According to DFT-HSE06, SrVTeO6 in P312, #149 has a largest unsigned sphere-projected magnetic moment among vanadium sites of 0.80 μB.
According to r²SCAN with HSE06 band edges, Li on Mg's site in MgSnP2 in I-42d has an acceptor ionization energy (0/-1) of 0.09 eV and a trap depth E<sub>c</sub> − E<sub>t</sub> (0/-1) of 2.00 eV.
According to DFT-r2SCAN, Nb<sub>3</sub>Au<sub>2</sub> in #139 (-2.4% biaxial strain parallel to (001)) has a strain along the (001) plane normal of 2.687 %.
At the DFT-r2SCAN level, La<sub>2</sub>Ir<sub>4</sub>ZnSb<sub>3</sub> in #115 shows a mean atomic volume of 21 Å^3/atom.
According to DFT-r2SCAN, Y<sub>2</sub>ScPtAu<sub>2</sub>In<sub>3</sub> in #38 has a mean atomic volume of 22 Å^3/atom.
According to DFT-r2SCAN, Y<sub>2</sub>MgGa in #123 has a bare conduction-electron plasma energy E<sub>p</sub> of 2.97 eV, an energy of the lowest-lying plasmon of 12.71 eV, a plasmonic figure of merit −ε′/ε″ at 633 nm of 0.20, a solar absorptance of an opaque sample of 42 %, a visible transmittance T<sub>vis</sub> at a film thickness of 10 nm of 26 % and a bandwidth of hyperbolic dispersion of 0.00 eV.
At the r²SCAN with HSE06 band edges level, Li on the Sn site (Li<sub>Sn</sub>) in wurtz-stannite Li<sub>2</sub>CdSnS<sub>4</sub> shows a zero-phonon line for electron capture in charge state 0 of 1.80 eV, a Franck-Condon shift d<sub>FC</sub> for capture of an electron by a center of charge 0 of 0.47 eV, a mean energy of the phonons coupled to electron capture by a center of charge 0 of 41 meV, a Huang–Rhys factor (lower bound) for electron capture in the 0 charge state of 11.6, a classical activation energy for non-radiative electron capture by a centre of charge 0 of 0.94 eV and an emission peak energy for radiative electron capture in charge state 0 of 1.33 eV.
According to HSE06+D3, PrAs in Fm-3m has an a of 5.983 angstrom. As measured, it has a = 6.01 Å (NaCl type, 298 K).
At the r²SCAN+rVV10 level, C<sub>15</sub>H<sub>16</sub>Cl<sub>2</sub>N<sub>2</sub>Pd in #2 shows a 2p orbital population per N atom (occupied states) of 3.5, a centroid of the occupied N 2p PDOS (E<sub>VBM</sub> = 0) of -5.49 eV, a 1s orbital population per H atom (occupied states) of 0.7, a centroid of the occupied H 1s PDOS (E<sub>VBM</sub> = 0) of -5.82 eV, a 4d orbital population per Pd atom (occupied states) of 8.8 and a centroid of the occupied Pd 4d PDOS (E<sub>VBM</sub> = 0) of -1.55 eV.
According to DFT-HSE06, spinel ZnCr<sub>2</sub>Se<sub>4</sub> has an ε<sub>∞</sub> of 8.84, a refractive index n of 2.97, a n<sub>max</sub> − n<sub>min</sub> of 0.000, a reflectivity below the band gap of 0.247 and an electronic polarizability volume of 25.2 Å³ per formula unit. Experimentally, it has an electronic permittivity of 8 (cubic normal spinel, single crystal, 295 K, Lorentz fit of infrared reflectivity up to 5000 cm-1).
According to r²SCAN+rVV10, ScSiTe3 in R-3 (temperature: 300) has a maximum directional lattice thermal conductivity at room temperature from the Boltzmann transport equation with r2SCAN of 6.73 W/(m K), a r2SCAN-BTE orientationally averaged lattice thermal conductivity at room temperature in the isotopically pure limit of 5.00 W/(m K), a four-phonon contribution to the total scattering rate of heat-carrying phonons at room temperature (BTE, r2SCAN) of 6.0 %, a r2SCAN BTE mean free path Λ<sub>50</sub> at 50% thermal conductivity accumulation at room temperature of 65.8 nm, an aa component of the lattice thermal conductivity tensor at room temperature (BTE with r2SCAN force constants) of 6.73 W/(m K) and a phonon thermal conductivity along b at room temperature from r²SCAN Boltzmann transport calculations of 6.73 W/(m K).
According to r²SCAN+rVV10, wolframite indium orthotantalate in #13 has a mass density of 8.29 g/cm3, an E<sub>compound</sub> − E<sub>competing</sub> phases of -62 meV atom⁻¹ and an E<sub>coh</sub> per atom of 6.38 eV atom⁻¹.